As measured, ZnO (Fm-3m) has a linear thermal expansion coefficient of 15.9 10⁻⁶/K (nanostructure, 298 K, X-ray powder diffraction). As measured, ZnO (P63mc) has a Grüneisen parameter of 0.81. As measured, ZnO (zincite, P63mc) has a heat capacity of 40.25 J/(mol K) (298 K) and a standard entropy of 43.64 J/(mol K) (298 K). Within DFT (PBEsol), rock-salt ZnO in Fm-3m is found to have a mean linear thermal expansion coefficient at 300 K of 13.78 10⁻⁶/K, a mean Grüneisen parameter at 300 K of 2.117, a heat capacity at constant pressure at 300 K of 44.22 J/(mol K) and an entropy at 298.15 K of 48.08 J/(mol K).

Within r2SCAN+DMFT at 600 K with a fixed double counting, Ti3Mn4Al in Im-3m (double counting: fixed, bands: r2scan, kelvin: 600) is found to have a magnetic ions' share of the states at the poorer edge of the gap by DMFT, taken as 0 if there is no gap or a wide band sets it of 0.00 % and an electronic heat capacity coefficient by DMFT of 50.4 mJ/(mol K²).

Within PBEsol+DMFT, Co2HfV in P4/mmm is found to have an electronic heat capacity coefficient γ of 46.40 mJ/(mol K²).

Within r2SCAN meta-GGA, NbFe2Pt in P4/mmm is found to have an energy above hull of 159 meV/atom, a cohesive energy of 5.56 eV/atom, a states at Fermi level of 0.48 per eV per atom, an unenhanced Sommerfeld coefficient of 4.52 mJ/(mol K²), a density of 11.97 g/cm³ and a formation energy with spin-orbit coupling of -0.197 eV/atom.